First-principles data

Measurements on Ca3SiO5 (Cm) find a volume of 13.36 Å³/atom (diffraction).
Q: What does BEEF-vdW give for Ca3SiO5 in P-43m?
A: The atomic volume is 14.1 Å^3/atom.